Simulation summary

Crystal; Symmetry; System; Theory; Remark; Result; experiment
hexagonal Cr2CN; P-6m2; superlattice with 1/1 periodicity; PBEsol+DMFT; -; electronic heat capacity coefficient 6.532 mJ/(mol K²); -
rhombohedral Au6In; R-3; -; r²SCAN; -; "energy above the hull (EAH) 66 meV per atom; cohesive energy (E_coh) 3.29 eV atom⁻¹; electronic DOS g(EF) 0.31 per eV per atom; γ_band 5.04 mJ/(mol K²); D_calc 16.88 g cm⁻³; formation energy with SOC -0.012 eV atom⁻¹"; -
cubic V4SiTe8; F-43m; -; r2SCAN+rVV10; -; "energy above the hull (EAH) 71 meV per atom; cohesive energy (E_coh) 3.87 eV atom⁻¹; electronic DOS g(EF) 0.91 per eV per atom; γ_band 28.1 mJ/(mol K²); D_calc 6.16 g cm⁻³; formation energy with SOC -0.431 eV atom⁻¹"; -
BaPtRhO6; P312; -; r²SCAN; -; "S_vib at 50 K 23.4 J/(mol K); S_vib at 100 K 61.2 J/(mol K); S_vib at 200 K 134.1 J/(mol K); S_vib at 298 K 196.2 J/(mol K); S_vib at 600 K 331.2 J/(mol K); S_vib at 1000 K 441.0 J/(mol K)"; -
perovskite KMgF3; -; -; r²SCAN; -; "S_vib at 50 K 5.5 J/(mol K); S_vib at 100 K 29.0 J/(mol K); S_vib at 200 K 79.0 J/(mol K); S_vib at 298 K 119.0 J/(mol K); S_vib at 600 K 199.0 J/(mol K); S_vib at 1000 K 261.0 J/(mol K)"; -
Na3U2TiN6; C2/m; -; r²SCAN; -; "energy above the hull (EAH) 14 meV per atom; cohesive energy (E_coh) 5.18 eV atom⁻¹; electronic DOS g(EF) 0.09 per eV per atom; γ_band 2.5 mJ/(mol K²); D_calc 6.93 g cm⁻³; formation energy with SOC -1.258 eV atom⁻¹"; -
monoclinic RhGaSn3; C2/m; -; r²SCAN; -; "energy above the hull (EAH) 122 meV per atom; cohesive energy (E_coh) 3.79 eV atom⁻¹; electronic DOS g(EF) 0.34 per eV per atom; γ_band 4.00 mJ/(mol K²); D_calc 7.91 g cm⁻³; formation energy with SOC -0.174 eV atom⁻¹"; -
triclinic Zr6PtO; P-1; -; r²SCAN; -; "energy above the hull (EAH) 107 meV per atom; cohesive energy (E_coh) 6.30 eV atom⁻¹; electronic DOS g(EF) 0.90 per eV per atom; γ_band 17.04 mJ/(mol K²); D_calc 8.13 g cm⁻³; formation energy with SOC -0.967 eV atom⁻¹"; -
hexagonal TiCrAlC; P-6m2; (11-20) surface plane, 4.4 Å thin film; PBEsol+DMFT; -; electronic heat capacity coefficient 6.584 mJ/(mol K²); -
orthorhombic Sr7Bi3N2; Cmmm; -; r2SCAN+rVV10; -; "energy above the hull (EAH) 67 meV per atom; cohesive energy (E_coh) 3.60 eV atom⁻¹; electronic DOS g(EF) 0.50 per eV per atom; γ_band 14.2 mJ/(mol K²); D_calc 5.94 g cm⁻³; formation energy with SOC -1.030 eV atom⁻¹"; -
monoclinic Cs2K(CO3)2; C2/m; -; r²SCAN; -; "energy above the hull (EAH) 17 meV per atom; cohesive energy (E_coh) 4.87 eV atom⁻¹; electronic DOS g(EF) 0.80 per eV per atom; γ_band 20.8 mJ/(mol K²); D_calc 3.53 g cm⁻³"; -
cubic HfFe2Ge; Fm-3m; (110) surface plane, 12.5 Å thin film; PBEsol+DMFT; -; electronic heat capacity coefficient 14.708 mJ/(mol K²); -
tetragonal Nb4Si3GeS4; I-42m; -; PBEsol+DMFT; -; electronic heat capacity coefficient 13.30 mJ/(mol K²); -
cubic FeCoRhZn; F-43m; -; r²SCAN; -; "energy above the hull (EAH) 104 meV per atom; cohesive energy (E_coh) 4.30 eV atom⁻¹; electronic DOS g(EF) 0.50 per eV per atom; γ_band 4.72 mJ/(mol K²); D_calc 9.45 g cm⁻³"; -
trigonal Cd5Te4Se; P3m1; -; r2SCAN+rVV10; -; "S_vib at 50 K 108 J/(mol K); S_vib at 100 K 224 J/(mol K); S_vib at 200 K 378 J/(mol K); S_vib at 298 K 473 J/(mol K); S_vib at 600 K 645 J/(mol K); S_vib at 1000 K 772 J/(mol K)"; -
rhombohedral Mg3In2; R-3m; -; r²SCAN; -; "energy above the hull (EAH) 53 meV per atom; cohesive energy (E_coh) 2.07 eV atom⁻¹; electronic DOS g(EF) 0.37 per eV per atom; γ_band 4.40 mJ/(mol K²); D_calc 4.32 g cm⁻³"; -
rhombohedral Nb2InC; R-3m; fixed Zr2InC cell; PBEsol+DMFT; -; electronic heat capacity coefficient 8.156 mJ/(mol K²); unstrained Nb2InC (P63/mmc): Sommerfeld coefficient 12.6 mJ/(mol K²) (polycrystal, low-temperature heat capacity)
hexagonal La2Cu3Al; P63/mmc; -; r²SCAN; -; "energy above the hull (EAH) 16 meV per atom; cohesive energy (E_coh) 4.13 eV atom⁻¹; electronic DOS g(EF) 0.41 per eV per atom; γ_band 5.76 mJ/(mol K²); D_calc 7.07 g cm⁻³"; -
a-Si–B–N–H (10 at.% Si, 20 at.% B, 30 at.% N and 40 at.% H, 2.261 g/cc); -; -; r2SCAN+rVV10; a learned potential made the glass; "vibrational entropy (300 K) 0.783 k_B per atom; zero-point energy (ZPE) 194 meV per atom"; -
tetragonal LaSc2Ag; P4mm; -; r²SCAN; -; "energy above the hull (EAH) 58 meV per atom; cohesive energy (E_coh) 3.80 eV atom⁻¹; electronic DOS g(EF) 0.72 per eV per atom; γ_band 6.84 mJ/(mol K²); D_calc 5.40 g cm⁻³"; -
tetragonal SmCoSi; P4/nmm; -; PBEsol+DMFT; -; electronic heat capacity coefficient 7.638 mJ/(mol K²); -
orthorhombic CuPSe; Pnma; -; r²SCAN; -; "S_vib at 50 K 10.2 J/(mol K); S_vib at 100 K 31.5 J/(mol K); S_vib at 200 K 68.4 J/(mol K); S_vib at 298 K 94.5 J/(mol K); S_vib at 600 K 144.3 J/(mol K); S_vib at 1000 K 182.1 J/(mol K)"; -
rhombohedral La2Ni15Cu2; R-3m; -; r²SCAN; -; "energy above the hull (EAH) 25 meV per atom; cohesive energy (E_coh) 4.62 eV atom⁻¹; electronic DOS g(EF) 1.00 per eV per atom; γ_band 44.8 mJ/(mol K²); D_calc 8.75 g cm⁻³"; -
tetragonal Sc4TaNbCo6; I4/mmm; -; PBEsol+DMFT; -; electronic heat capacity coefficient 52.37 mJ/(mol K²); -
triclinic FeN4; P-1; under biaxial strain of -3% in the (001) plane; PBEsol+DMFT; -; electronic heat capacity coefficient 5.025 mJ/(mol K²); -
orthorhombic TiVAs; Pnma; -; r²SCAN; -; "energy above the hull (EAH) 0.0 meV per atom; cohesive energy (E_coh) 4.95 eV atom⁻¹; electronic DOS g(EF) 0.46 per eV per atom; γ_band 3.24 mJ/(mol K²); D_calc 6.55 g cm⁻³"; -
2H-CuFeO2; P63/mmc; -; r2SCAN+U; -; "V(300 K) 11.53 Å³ per atom; density at 300 K 5.45 g cm⁻³; static bulk modulus B0 149 GPa; modulus of hydrostatic compression at a temperature of 0 K 146 GPa; modulus of hydrostatic compression at a temperature of 300 K 145 GPa; heat capacity at constant pressure (T = 300 K) 79.6 J/(mol K)"; "volume 11.42 Å³/atom (diffraction); CuFeO2 (R-3m): heat capacity 19.13 cal/(mol K) (298 K); CuFeO2 (delafossite): bulk modulus 156 GPa (powder, 3rd-order Birch-Murnaghan fit to 10 GPa, high-pressure XRD); CuFeO2 (delafossite, R-3m): density 5.41 g/cm³ (natural mineral)"
wurtzite CdTe; -; -; r2SCAN+rVV10, harmonic, at constant volume; -; isochoric heat capacity at 298 K from r2SCAN harmonic lattice dynamics 48.6 J/(mol K); CdTe (F-43m): heat capacity 50.4 J/(mol K) (300 K)
ScPt7; Fm-3m; -; r2SCAN, harmonic; -; "edge wavenumber ratio ν_high/ν_low for the first gap in the r2SCAN lattice vibration spectrum (1 in the absence of a gap) 1.15; vibrational zero-point energy at the r²SCAN level 23.6 meV per atom; harmonic vibrational entropy at 298 K from r2SCAN 317.6 J/(mol K)"; -
Cu3Al with 9 of 18 Cu atoms replaced by Ag and 2 of 6 Al atoms by Sn; -; -; r²SCAN; it fails the test of stability; "reaction volume change ΔV/V0 (elements → compound) -3.90 %; formation energy (E_form) -0.0430 eV/atom; energy relative to the lowest-energy decomposition products 0.086 eV/atom"; -
tetragonal Y2Rh2Ag; P4/mbm; -; r²SCAN; -; "energy above the hull (EAH) 42 meV per atom; cohesive energy (E_coh) 5.06 eV atom⁻¹; electronic DOS g(EF) 0.52 per eV per atom; γ_band 6.15 mJ/(mol K²); D_calc 8.04 g cm⁻³"; -
orthorhombic BaZn3O4; Pmn21; -; PET-MAD, harmonic, at constant volume, on a structure that the potential relaxed and DFT didn't; -; harmonic heat capacity at 298 K by a learned potential 165.6 J/(mol K); -